DFT results

Calculations on ordered CdTe₀.₅S₀.₅ (R3m, no. 160) with r²SCAN+rVV10 yield a vibrational contribution to the entropy at 50 K of 18.4 J/(mol K), a vibrational contribution to the entropy at 100 K of 38.4 J/(mol K), a vibrational contribution to the entropy at 200 K of 67.0 J/(mol K), a vibrational contribution to the entropy at 298 K of 85.6 J/(mol K), a vibrational contribution to the entropy at 600 K of 119.6 J/(mol K) and a vibrational contribution to the entropy at 1000 K of 145.0 J/(mol K).
With r²SCAN, we obtain for Te (P3₁21, no. 152) (pressurized to 0.5 GPa) a lowest zone-centre optic mode frequency (negative when imaginary) of 85.75 cm^-1, an isotropically averaged linear thermal expansion coefficient (TEC) at room temperature of 23.53 ppm/°C, a linear thermal expansivity normal to the c-axis at room temperature of 37.05 ppm/°C, an αc at room temperature of -3.523 ppm/°C, a Grüneisen parameter at room temperature of 1.065 and a CP(T = 300 K) of 25.06 J/(mol K). When Te (P3121) at ambient pressure is measured, the linear thermal expansion coefficient is 17.2 10⁻⁶/K (mean, mostly over 0-100 C), the linear thermal expansion coefficient is 27.5 10⁻⁶/K (in the basal plane, 273 to 373 K), the Grüneisen parameter is 1.44 (from thermal expansion, bulk modulus and heat capacity) and the heat capacity is 25.7 J/(mol K) (298.15 K, evaluated compilation). When Te (trigonal, P3121) at ambient pressure is measured, the linear thermal expansion coefficient is -1.6 10⁻⁶/K (single crystal, along c, 293 to 373 K).
With r²SCAN, we obtain for TaFe₉Al₂ (P4/mmm, no. 123) an energy above the convex hull of 88 meV/atom, a cohesive energy Ec of 4.84 eV per atom, an electronic density of states at the Fermi level N(EF) of 0.38 per eV per atom, a bare linear specific-heat coefficient γb of 10.8 mJ/(mol K²), a mass per unit volume of 8.29 g/cc and a DFT+SOC formation energy of -0.079 eV per atom.
With r²SCAN, we obtain for CaCo₂Ge₂ (P4/nmm, no. 129) an energy above the convex hull of 100 meV/atom, a cohesive energy Ec of 4.16 eV per atom, an electronic density of states at the Fermi level N(EF) of 0.62 per eV per atom, a bare linear specific-heat coefficient γb of 7.35 mJ/(mol K²) and a mass per unit volume of 6.27 g/cc.
With r²SCAN, we obtain for TiMnB4 (P6/mmm) an energy above the convex hull of 2 meV/atom, a cohesive energy Ec of 6.17 eV per atom, an electronic density of states at the Fermi level N(EF) of 0.13 per eV per atom, a bare linear specific-heat coefficient γb of 1.80 mJ/(mol K²) and a mass per unit volume of 4.96 g/cc.
Calculations on NbZn₂Al (P4/mmm, no. 123) with PBEsol+DMFT yield an electronic specific-heat coefficient γ of 2.396 mJ/(mol K²).
Calculations on Au₈GaSb₂ (C2/m, no. 12) with r²SCAN yield an energy above the convex hull of 69 meV/atom, a cohesive energy Ec of 3.20 eV per atom, an electronic density of states at the Fermi level N(EF) of 0.36 per eV per atom, a bare linear specific-heat coefficient γb of 9.2 mJ/(mol K²), a mass per unit volume of 13.76 g/cc and a DFT+SOC formation energy of 0.008 eV per atom.
Calculations on BaMgBiSb (I4/mmm, no. 139) with r²SCAN+rVV10 yield a cohesive energy Ec of 3.26 eV per atom, a bare linear specific-heat coefficient γb of 1.48 mJ/(mol K²), a mass per unit volume of 6.18 g/cc and a DFT+SOC formation energy of -0.920 eV per atom.
Calculations on SrAg₂Al₂ (I4/mmm, no. 139) with r²SCAN yield an energy above the convex hull of 49 meV/atom, a cohesive energy Ec of 3.19 eV per atom, an electronic density of states at the Fermi level N(EF) of 0.47 per eV per atom, a bare linear specific-heat coefficient γb of 5.50 mJ/(mol K²) and a mass per unit volume of 5.37 g/cc.
Calculations on Pd3Si (Pm-3m) with PBEsol+DMFT at 600 K with a fixed double counting yield a relative DMFT spectral weight of the magnetic ions at the poorer gap edge (taken as 0 for no gap or a gap set by a wide band) of 0.00 % and an electronic heat capacity coefficient by DMFT of 1.484 mJ/(mol K²).
Calculations on CaLa₂ScBi₄ (P2/m, no. 10) with r²SCAN+rVV10 yield an energy above the convex hull of 77 meV/atom, a cohesive energy Ec of 4.16 eV per atom, an electronic density of states at the Fermi level N(EF) of 0.46 per eV per atom, a bare linear specific-heat coefficient γb of 8.72 mJ/(mol K²), a mass per unit volume of 7.52 g/cc and a DFT+SOC formation energy of -1.040 eV per atom.
With r²SCAN, we obtain for the compound PdSn₄ a volume change relative to the constituent elements of -3.63 %, an enthalpy of formation of -121.0 kJ/mol and a signed distance to the convex hull of competing phases (negative if stable) of 0.305 kJ/mol.
Calculations on TmAuIn (P-62m, no. 189) with r²SCAN (remark: 4f levels left out) yield an energy above the convex hull of 0.0 meV/atom, an electronic density of states at the Fermi level N(EF) of 0.31 per eV per atom, a bare linear specific-heat coefficient γb of 2.19 mJ/(mol K²), a mass per unit volume of 12.11 g/cc and a DFT+SOC formation energy of -0.865 eV per atom.
Calculations on Hf₂RhZn (P4/mmm, no. 123) with PBEsol+DMFT yield an electronic specific-heat coefficient γ of 5.092 mJ/(mol K²).
Calculations on Pd₄Ag₃Te (I4/mmm, no. 139) with r²SCAN yield an energy above the convex hull of 39 meV/atom, a cohesive energy Ec of 3.55 eV per atom, an electronic density of states at the Fermi level N(EF) of 0.42 per eV per atom, a bare linear specific-heat coefficient γb of 7.92 mJ/(mol K²), a mass per unit volume of 10.86 g/cc and a DFT+SOC formation energy of -0.132 eV per atom.
Calculations on Hf₀.₅₁La₀.₂₉Sc₀.₂OxNy glass (N/(N+O) = 0.19) with r²SCAN+rVV10 (remark: a learned potential made the glass) yield a vibrational entropy at 300 K of 2.62 k_B per atom and a zero-point energy of 62.3 meV/atom.
With r²SCAN+rVV10, we obtain for Y₇IrSe₅ (Cmc2₁, no. 36) an energy above the convex hull of 17 meV/atom, a cohesive energy Ec of 5.70 eV per atom, an electronic density of states at the Fermi level N(EF) of 0.39 per eV per atom, a bare linear specific-heat coefficient γb of 12.1 mJ/(mol K²), a mass per unit volume of 6.27 g/cc and a DFT+SOC formation energy of -1.735 eV per atom.
Calculations on CuNiP₂O₇ (C2, no. 5) with r²SCAN+U yield a vibrational contribution to the entropy at 100 K of 50 J/(mol K), a vibrational contribution to the entropy at 200 K of 123 J/(mol K), a vibrational contribution to the entropy at 298 K of 188 J/(mol K), a vibrational contribution to the entropy at 600 K of 336 J/(mol K) and a vibrational contribution to the entropy at 1000 K of 463 J/(mol K).
With r²SCAN, we obtain for AgGa₅S₈ (P-42m, no. 111) a vibrational contribution to the entropy at 50 K of 49 J/(mol K), a vibrational contribution to the entropy at 100 K of 137 J/(mol K), a vibrational contribution to the entropy at 200 K of 295 J/(mol K), a vibrational contribution to the entropy at 298 K of 413 J/(mol K), a vibrational contribution to the entropy at 600 K of 643 J/(mol K) and a vibrational contribution to the entropy at 1000 K of 818 J/(mol K).
Calculations on BaCoOsO₆ (P312, no. 149) with r²SCAN+U yield a Cv (T = 50 K) of 34.2 J/(mol K), a Cv (T = 100 K) of 69.3 J/(mol K), a Cv (T = 200 K) of 128.7 J/(mol K), a Cv (T = 298 K) of 165.6 J/(mol K), a Cv (T = 600 K) of 206.1 J/(mol K) and a Cv (T = 1000 K) of 217.8 J/(mol K).
With r²SCAN, we obtain for Pd₂TiSn (I4/mmm, no. 139) an energy above the convex hull of 17 meV/atom, a cohesive energy Ec of 4.65 eV per atom, an electronic density of states at the Fermi level N(EF) of 0.48 per eV per atom, a bare linear specific-heat coefficient γb of 4.56 mJ/(mol K²), a mass per unit volume of 9.55 g/cc and a DFT+SOC formation energy of -0.611 eV per atom.
Calculations on Sb₂₀Se₃₇Te₄₃ glass with r²SCAN+rVV10 (remark: a learned potential made the glass) yield a vibrational entropy at 300 K of 5.82 k_B per atom and a zero-point energy of 19.0 meV/atom.
Calculations on CrB-type VB (-1.5% uniaxial strain parallel to [100]) with PBEsol+DMFT yield an electronic specific-heat coefficient γ of 1.754 mJ/(mol K²).
Calculations on Ni5Ga3Si2 (Cmcm) with r²SCAN yield an energy above the convex hull of 29 meV/atom, a cohesive energy Ec of 4.55 eV per atom, an electronic density of states at the Fermi level N(EF) of 0.34 per eV per atom, a bare linear specific-heat coefficient γb of 8.1 mJ/(mol K²) and a mass per unit volume of 7.57 g/cc.
With PBEsol+DMFT, we obtain for a (100) slab of W₂NiP₃ (C2/m, no. 12) (slab thickness = 6.1 Å) an electronic specific-heat coefficient γ of 11.442 mJ/(mol K²).
With r²SCAN+rVV10, we obtain for SnIrS₄ (C2/m, no. 12) an energy above the convex hull of 92 meV/atom, a cohesive energy Ec of 4.33 eV per atom, an electronic density of states at the Fermi level N(EF) of 0.80 per eV per atom, a bare linear specific-heat coefficient γb of 11.34 mJ/(mol K²), a mass per unit volume of 5.97 g/cc and a DFT+SOC formation energy of -0.437 eV per atom.
Calculations on Sr2AuZnSn2 (P-6m2) with r²SCAN yield an energy above the convex hull of 29 meV/atom, a cohesive energy Ec of 3.19 eV per atom, an electronic density of states at the Fermi level N(EF) of 0.50 per eV per atom, a bare linear specific-heat coefficient γb of 7.08 mJ/(mol K²), a mass per unit volume of 6.48 g/cc and a DFT+SOC formation energy of -0.694 eV per atom.
Calculations on Ba3ZrSn2O9 (P-3m1) with r²SCAN yield a Cv (T = 50 K) of 63 J/(mol K), a Cv (T = 100 K) of 156 J/(mol K), a Cv (T = 200 K) of 261 J/(mol K), a Cv (T = 298 K) of 308 J/(mol K), a Cv (T = 600 K) of 354 J/(mol K) and a Cv (T = 1000 K) of 366 J/(mol K).
With r²SCAN, we obtain for Ta6NbMo (Cmmm) an energy above the convex hull of 32 meV/atom, a cohesive energy Ec of 7.51 eV per atom, an electronic density of states at the Fermi level N(EF) of 1.16 per eV per atom, a bare linear specific-heat coefficient γb of 21.92 mJ/(mol K²), a mass per unit volume of 14.94 g/cc and a DFT+SOC formation energy of -0.036 eV per atom.
With r²SCAN, we obtain for half-Heusler TiRhBi a Cv (T = 50 K) of 21.9 J/(mol K), a Cv (T = 100 K) of 48.3 J/(mol K), a Cv (T = 200 K) of 66.0 J/(mol K), a Cv (T = 298 K) of 70.8 J/(mol K), a Cv (T = 600 K) of 73.8 J/(mol K) and a Cv (T = 1000 K) of 74.4 J/(mol K).
With r²SCAN, we obtain for Sc3CSe (P21/m) an energy above the convex hull of 74 meV/atom, a cohesive energy Ec of 5.49 eV per atom, an electronic density of states at the Fermi level N(EF) of 0.45 per eV per atom, a bare linear specific-heat coefficient γb of 5.30 mJ/(mol K²) and a mass per unit volume of 4.10 g/cc.
With PBEsol+DMFT, we obtain for Ti₃Ru₂Fe (P4/mmm, no. 123) (pressurized to 12 GPa) an electronic specific-heat coefficient γ of 4.908 mJ/(mol K²).